1. strontium manganese trioxide (SrMnO3) (space group Pm-3m), start: r²SCAN: G0W0 from r²SCAN Eg (G0W0/r2SCAN) 2.15 eV, minimum direct quasiparticle gap within a single spin channel (G_0W_0, r²SCAN starting point) 2.24 eV, CBM exchange splitting ΔEex (G₀W₀/r²SCAN) 0.00 eV, VBM spin splitting from G0W0 with an r2SCAN starting point 0.00 eV [experiment: SrMnO3 (4H hexagonal perovskite, P63/mmc): band gap = 2.5 eV (film, UV-Vis transmission)]